Computed values

Task: estimate the r²SCAN+rVV10 result for CsPb2PuBr8 in P2/m.
Answer: nearest-neighbour bond length d(Pu–Br) 2.86 Å, nearest-neighbour bond length d(Pb–Br) 2.97 Å and nearest-neighbour bond length d(Cs–Br) 3.45 Å

Q: What does r2SCAN meta-GGA give for VGa in P4/mmm (remark: The state that began with all its spins parallel has lost its moments, and lies 93 meV per spin above this order in r2SCAN, which is far less than parallel spins do in the model. So its spins don't follow the model, and none of these values can be relied on)?
A: The Néel temperature is 1590 K, the mean-field critical temperature is 2080 K, the Weiss temperature θW is -1540 K and the total magnon bandwidth W_mag is 669 meV.

Q: What does HSE06 hybrid DFT give for Cs2NpO2Se2 in C2/m?
A: The calculated minimum direct band gap is 1.66 eV.

Task: estimate the r2SCAN meta-GGA result for ScPdAg2 in Pmmn.
Answer: wavelength of the dip in R(λ) 670 nm and reflectivity at the dip wavelength 44 %

Task: estimate the r2SCAN meta-GGA result for ordered Hf0.75Ti0.25N in Pm-3m.
Answer: mean linear thermal expansivity at 100 K 3.0 ppm/K, mean linear thermal expansivity at 200 K 5.1 ppm/K, mean linear thermal expansivity at 300 K 6.4 ppm/K, mean linear thermal expansivity at 400 K 7.0 ppm/K, mean linear thermal expansivity at 500 K 7.4 ppm/K and mean linear thermal expansivity at 700 K 7.8 ppm/K

Task: estimate the r2SCAN meta-GGA result for ScIr2 in P63/mmc.
Answer: unscreened Drude ħω_p 2.17 eV, unscreened plasma energy (minimum over polarisation directions) 1.72 eV, lowest plasmon frequency 21.20 eV, solar absorptance at zero transmittance 36 %, visible light transmittance of a 10 nm film 12 % and bandwidth of hyperbolic dispersion 0.00 eV

Task: estimate the r2SCAN meta-GGA result for Sr2CaSbO6 in C2/m.
Answer: nearest-neighbour bond length d(Sb–O) 1.98 Å, nearest-neighbour bond length d(Ca–O) 2.27 Å and nearest-neighbour bond length d(Sr–O) 2.51 Å

Q: What does r2SCAN meta-GGA give for pyrochlore Sm2Zr2O7?
A: The highest phonon frequency ω_max is 774 cm⁻¹, the mean phonon frequency is 320 cm⁻¹, the Debye temp. (from avg. phonon frequency) is 614 K, the max. phononic bandgap width is 85 cm⁻¹, the ZPVE is 59.6 meV/atom and the specific heat at constant volume at 298 K is 0.368 J/(g K).
When Sm2Zr2O7 (Fd-3m) is measured, the Debye temperature is 513.3 K (from elastic constants, ultrasonic pulse-echo).

Q: What does optB88-vdW give for RuSi in Pnma (remark: doubtful: it includes the strain energy of another functional's geometry)?
A: The heat of formation is -0.45 eV per atom.
Experimentally, RuSi (phase not stated) has a formation enthalpy of -67 kJ/mol (298 K).

Task: estimate the HSE06 hybrid DFT result for the (1 1 0) YRhPdIn surface in F-43m (t_film = 7.0 Å) (remark: doubtful: it includes the strain energy of another functional's geometry).
Answer: surface energy σ 1.11 J m⁻²

Q: What does r²SCAN, from the optical spectrum give for L21 Fe2TiGa?
A: The conduction-electron plasma energy is 4.17 eV.

Q: What does r²SCAN shifted to the HSE06 gap give for PbZrF6 in Cmme?
A: The energy at which direct absorption first reaches 1 per micrometre is 6.84 eV, the calculated optical absorption onset relative to Eg is 0.27 eV, the energy at which direct absorption first reaches 10 per micrometre is 7.00 eV, the direct contribution to the absorption coefficient at 589 nm is 0.00 per μm and the ideal solar cell efficiency for a 0.5 μm thick absorber with direct absorption only is 0.0 %.

Task: estimate the r2SCAN meta-GGA result for elpasolite K2NaAlH6.
Answer: VB1–VB2 splitting 1.28 eV

Q: What does r2SCAN meta-GGA give for SrVO3F in P-62m?
A: The density is 3.73 g/cc and the E_coh per atom is 5.77 eV per atom.

Task: estimate the r²SCAN+rVV10 result for BN in Fmm2.
Answer: calculated minimum direct band gap 5.20 eV
In experiments on BN (hexagonal (layered), P63/mmc), the smallest direct gap is 6.42 eV (film, 300 K, photocurrent excitation spectroscopy).

Task: estimate the r²SCAN+rVV10 result for C19H15N3O in P-1.
Answer: electron effective mass me* at 16° from a 1.9 m_e, electron effective mass m* along a direction tilted 16° from the reciprocal axis b* 3.1 m_e and electron effective mass along a direction 3° from [001] 18 m_e

Task: estimate the r²SCAN+D3 result for GaAsSeS glass (atomic ratio Ga:As:Se:S = 5:50:23.4:21.6) (remark: a learned potential made the glass).
Answer: ΔE_form -0.071 eV per atom

Task: estimate the r²SCAN+U+rVV10 result for KSnVCl6 in P312.
Answer: ΔE_hull 69 meV/atom, density 2.70 g/cc and ΔEf with SOC -1.519 eV per atom

Q: What does r2SCAN meta-GGA give for Mg2RuGa6 in P-3m1?
A: The nearest-neighbour bond length d(Ru–Ga) is 2.57 Å and the nearest-neighbour bond length d(Mg–Ga) is 2.91 Å.

Task: estimate the PET-OMAD-S (machine-learned potential) result for AgCu8 in I4/mmm (+2.4% (001) biaxial strain) (remark: without LO-TO splitting).
Answer: highest-frequency Γ mode without LO–TO splitting 249 cm⁻¹

Task: estimate the r2SCAN meta-GGA result for Si (111) contacted by Mo.
Answer: interfacial energy per unit area (γ_int) 0.89 J m⁻²

Q: What does r2SCAN meta-GGA give for Ca3Pd3TlPb2 in Amm2?
A: The principal component of the electric field gradient at the thallium site is -6.81 ×10²¹ V/m², the EFG asymmetry (Tl) is 0.42, the principal component of the electric field gradient at the lead site is -17.9 ×10²¹ V/m² and the EFG asymmetry (Pb) is 0.33.

Q: What does r²SCAN+U shifted to the HSE06 gap give for CsFe2F6 in Pnma?
A: The long-wavelength limit of the optical refractive index n∞ is 1.59, the high-frequency relative permittivity is 2.53, the index of refraction n for 589 nm light is 1.59, the double refraction at long wavelengths is 0.040, the Δn at 589 nm is 0.039 and the energy at which direct absorption first reaches 1 per micrometre is 1.43 eV.

Q: What does r2SCAN meta-GGA give for Ca2Ag6Sn in C2/m?
A: The ε2^inter(0.5 eV) is 66, the ε2^inter(0.75 eV) is 42, the ε2^inter(1 eV) is 50, the ε2^inter(1.25 eV) is 38, the ε2^inter(1.5 eV) is 29 and the ε2^inter(2 eV) is 15.

Task: estimate the r2SCAN meta-GGA result for SrPdCuGa2 in I-4m2.
Answer: wavelength of the dip in R(λ) 680 nm and reflectivity at the dip wavelength 66 %

Task: estimate the r²SCAN+rVV10 result for the monoclinic Ag2SiS3 (10-1)/monoclinic PbTi3O7 (001) interface.
Answer: interface separation energy 0.44 J m⁻², shortest interatomic distance across the interface 2.38 Å and interfacial dipole -0.47 eV

Task: estimate the r2SCAN meta-GGA result for Ni2InSn in Pmmn.
Answer: ⟨q_Bader⟩(Ni) -0.44 e, ⟨q_Bader⟩(In) 0.44 e and ⟨q_Bader⟩(Sn) 0.43 e

Task: estimate the r2SCAN meta-GGA result for Pd dopant on the interfacial Ti site of the TiSi(101)/Si(001) contact (sheet concentration of 0.84×10¹⁴ atoms/cm²) (remark: another sort of site lies lower; an idealized interface; this method failed its lab check).
Answer: ΔE_seg (TiSi bulk → interface) -0.29 eV and electron Schottky barrier height shift, doped minus undoped 0.00 eV

Q: What does HSEsol give for ZrSnO4 in Cmmm?
A: The total magnetic moment per atom is 0.00 μB/atom.

Task: estimate the r²SCAN+rVV10 with HSE06 band edges result for cubic KMgF3 (110) grown on tetragonal CuInSe2 (110).
Answer: barrier height for holes going from KMgF3 to CuInSe2 -5.44 eV and barrier height for electrons going from CuInSe2 to KMgF3 3.62 eV

Q: What does r2SCAN meta-GGA give for a rhenium-on-tungsten substitution in WAl5 in P6322 (site fraction 1/6)?
A: The mean density of states in a window of roughly ±0.4 eV centred on EF is 0.189 states/eV per atom.

Task: estimate the r2SCAN meta-GGA result for La3RuAl3Ge2 in P-62m.
Answer: partial DOS of La 5d states at EF per eV and La atom 0.67, partial DOS of La 4f states at EF per eV and La atom 0.044, partial DOS of Ru 4d states at EF per eV and Ru atom 0.58, partial DOS of Al 3p states at EF per eV and Al atom 0.27, partial DOS of Ge 4s states at EF per eV and Ge atom 0.009 and partial DOS of Ge 4p states at EF per eV and Ge atom 0.098